Simulation summary

crystal & symmetry & case & functional & V/N [Å³/atom] & experiment \\
\hline
Sr₂CuSi & R3m, rhombohedral & - & r²SCAN & 32.1 & - \\
GdSiTe₃ & R3̄, rhombohedral & - & r2SCAN+rVV10 & 33.6 & - \\
Pt₅Cu & P6̄2m, hexagonal & - & optB88-vdW & 15.3 & - \\
TiFeAs & P6̄2m, hexagonal & - & r²SCAN & 13.9 & - \\
W₃S₂Te₂Se₂ & Imm2, orthorhombic & - & rev-vdW-DF2 & 21.9 & - \\
Ta₇In & Cmmm, orthorhombic & at 3 GPa & r²SCAN & 18.2 & - \\
Sr₆ScGa(BO₃)₆ & R3̄, rhombohedral & - & r2SCANh & 11.8 & - \\
InGa₃P₃Sb & P3m1, trigonal & - & r2SCAN+D3(BJ)-ATM+SOC & 23.4 & - \\
Gd12CuIn3O24 & R-3 & - & r²SCAN & 14.8 & - \\
γ-InSe & - & -1.2% biaxial strain in the (0001) plane & r2SCAN+D3(BJ) & 29.1 & - \\
Ti₃W₂ & R3̄m, rhombohedral & - & BEEF-vdW & 16.5 & - \\
pyrochlore Bi₂Pt₂O₇ & - & - & r²SCAN & 12.9 & volume 12.68 Å³/atom (diffraction) \\
Ba₂SnPbO₆ & C2/m, monoclinic & - & vdW-DF-cx & 15.0 & - \\
Mg₃PdGa₃ & C2/m, monoclinic & - & r²SCAN & 17.9 & - \\
SrNb₂O₄ & Pbcm, orthorhombic & - & r2SCAN+rVV10 & 13.3 & - \\
Ti₂MoTe₆ & C2/m, monoclinic & - & r2SCAN+rVV10 & 27.8 & - \\
Ta₂Ir₂Zn & P4/mbm, tetragonal & - & PBEsol & 16.5 & - \\
ScCoC₂ & Amm2, orthorhombic & - & r²SCAN & 10.4 & - \\
As₂O₃ & P2₁, monoclinic & - & r2SCAN+rVV10 & 15.9 & As2O3 (P21/c): volume 15.74 Å³/atom (diffraction) \\
Pd₄AuBi & C2/m, monoclinic & - & r²SCAN & 16.9 & - \\
Rh4AlSi3 & R3 & - & r²SCAN & 13.1 & - \\
W₂Se₃S & P6̄m2, hexagonal & - & r2SCAN+rVV10 & 20.0 & - \\
MgScTi(PO₄)₃ & R3c, rhombohedral & - & r2SCAN+U & 12.4 & - \\
P4S6 & P21/c & - & r2SCAN+rVV10 & 23.5 & - \\